DFT results

Formula & Space group & Method & Mean linear thermal expansion coefficient at 300 K [10⁻⁶/K] & Mean Grüneisen parameter at 300 K & Heat capacity at constant pressure at 300 K [J/(mol K)] & Entropy at 298.15 K [J/(mol K)] & experiment \\
\hline
rocksalt silver bromide (AgBr) & Fm$\bar{3}$m, cubic & PET-OMAD-S (machine-learned potential) & 27.29 & 2.311 & 52.02 & 105.88 & linear thermal expansion coefficient = 34.687 10⁻⁶/K (313 K), Grüneisen parameter = 2.05 (298 K), heat capacity = 52.38 J/(mol K) (298 K), standard entropy = 107.1 J/(mol K) (298.15 K, evaluated compilation) \\